Computed values

Q: What does HSE06 give for the lithium tin oxide Li4Sn3O8 (R-3m)?
A: The calculated E_gap is 4.43 eV.

Task: estimate the HSE06 result for Ca3STe2 (P-3m1) (at the lattice parameters of Sr3STe2).
Answer: calculated E_gap 2.65 eV

Task: estimate the r2SCAN result for Ti4InGa (C2/m).
Answer: calculated E_gap 0.00 eV

Q: What does r2SCAN give for ZrCrSb (Pnma) (+1.6% uniaxial strain along [010])?
A: The calculated E_gap is 0.00 eV.

Task: estimate the HSE12s result for AuRhGeSe4 (Imma).
Answer: calculated E_gap 0.56 eV

Q: What does HSE06 give for C13H9Cl2N5O2S (P-1)?
A: The calculated E_gap is 4.52 eV.

Task: estimate the HSE06 result for Li3POSe3 (Cm).
Answer: calculated E_gap 3.18 eV

Q: What does HSE06 give for the indium telluride In6Te7 (P2_1/m)?
A: The calculated E_gap is 0.00 eV.

Q: What does HSE06 give for Al5C3N (P6_3mc)?
A: The calculated E_gap is 1.64 eV.
Measurements on Al5C3N (alloy, P63/mmc) find a band gap of 2.2 eV.

Q: What does HSE06 give for Bi3Se6Te (P2_1/m)?
A: The calculated E_gap is 0.00 eV.

Task: estimate the r2SCAN+rVV10 result for AgClITl (P3m1).
Answer: calculated E_gap 2.50 eV

Task: estimate the r2SCAN+rVV10 result for the potassium yttrium bismuth telluride K3YBi2Te6 (C2/m).
Answer: calculated E_gap 2.05 eV

Q: What does r2SCAN give for Sc5MgAu4 intermetallic (P4/mmm)?
A: The calculated E_gap is 0.00 eV.

Q: What does PBEsol give for AsBa2F2Hg2Sb (P4mm)?
A: The calculated E_gap is 0.00 eV.

Task: estimate the HSE06 result for the scandium aluminum gallium silicide Sc6AlGaSi4 (C2/m).
Answer: calculated E_gap 0.00 eV

Task: estimate the HSE06 result for As2BaGa2O7 (R32).
Answer: calculated E_gap 5.42 eV